compound & symmetry & case & method & remark & result & lab value \\
\hline
Hf4AlAsN2 & P-6m2 & - & r2SCAN & - & plasma frequency 3.33 eV; vF,rms 4.74 ×10⁵ m/s; bulk resistivity × electron mean free path 21.7 ×10⁻¹⁶ Ω m²; minimum unscreened plasma frequency 2.79 eV; ωp,max 3.57 eV; resistivity × MFP along the best axis 19.6 ×10⁻¹⁶ Ω m² & - \\
BaAl2Te4 & P4/nbm & holes & HSE06 + spin-orbit coupling & - & maximum power factor per unit relaxation time (PF/τ) for Seebeck magnitudes ≥ 100 μV/K at room temperature 7.3 ×10¹⁰ W/(m K² s) & - \\
1T-germanium diiodide & - & - & r2SCAN+rVV10 & - & calculated VBM–CBM gap 2.19 eV & band gap 2.59 eV (optical measurement) \\
ordered GaSe0.75S0.25 & P6_3mc, no. 186 & +1.2% isotropic strain within the (0001) plane & rVV10 & without LO-TO splitting & highest optical phonon frequency at Γ 299 1/cm & unstrained GaSe0.75S0.25 (alloy, P-6m2): highest zone-centre phonon 324.9 cm⁻¹ (300 K, Raman scattering) \\
ThCu2Si2 & I4/mmm, no. 139 & - & r2SCAN & - & imaginary dielectric function ε2 (interband only) at 0.5 eV 41; imaginary dielectric function ε2 (interband only) at 0.75 eV 29; imaginary dielectric function ε2 (interband only) at 1 eV 28; imaginary dielectric function ε2 (interband only) at 1.25 eV 25; imaginary dielectric function ε2 (interband only) at 1.5 eV 23; imaginary dielectric function ε2 (interband only) at 2 eV 19 & - \\
La8PdPt5 & I-4, no. 82 & - & r2SCAN & - & volume per atom 27.4 A^3/atom & - \\
SrPF & Cmcm, no. 63 & - & MS1 & - & density of states N(E) averaged over approximately EF ± 0.4 eV 0.144 states/eV per atom & - \\
MgHg2S3 & Imm2 & - & r2SCAN+rVV10 & - & elastic stiffness constant C44 23.2 GPa; elastic stiffness constant C55 23.1 GPa; elastic stiffness constant C66 8.5 GPa & - \\
TiNb4Zn & P4/mmm, no. 123 & - & r2SCAN & - & R(450 nm) 55 %; R(550 nm) 55 %; R(633 nm) 60 %; R(650 nm) 61 % & - \\
Pb2(BO3)Br & P321, no. 150 & interstitial oxygen & r2SCAN with HSE06 band edges & further charges may be stable & zero-phonon line (ZPL) for electron capture at q = -1 2.90 eV; reorganisation energy λ for electron capture by a centre of charge -1 1.59 eV; mean energy of the phonons coupled to electron capture by a center of charge -1 41 meV; classical electron capture barrier for charge state -1 0.27 eV; peak emission energy Eem for electron capture at charge -1 (if radiative) 1.31 eV; FWHM at room temperature of the luminescence from electron capture by a centre of charge -1 0.74 eV & - \\
scheelite-type scandium vanadate & - & - & r2SCAN & - & Sc c-axis RMS displacement at 298 K 0.072 Å; rms vibrational amplitude of scandium in a direction perpendicular to c at 298 K 0.072 Å; V c-axis RMS displacement at 298 K 0.078 Å; rms vibrational amplitude of vanadium in a direction perpendicular to c at 298 K 0.061 Å; O c-axis RMS displacement at 298 K 0.083 Å; rms vibrational amplitude of oxygen in a direction perpendicular to c at 298 K 0.084 Å & - \\
HfZr4N4 & I4/m, no. 87 & - & r2SCAN & metallic, and in good metals electrons carry most of the heat & Pugh's ratio B/G 1.81; compressional wave velocity 6.84 km s⁻¹; S-wave velocity VS 3.85 km s⁻¹; mean sound velocity vm 4.29 km s⁻¹; TD 538 K; theoretical minimum κL 1.4 W/(m K) & - \\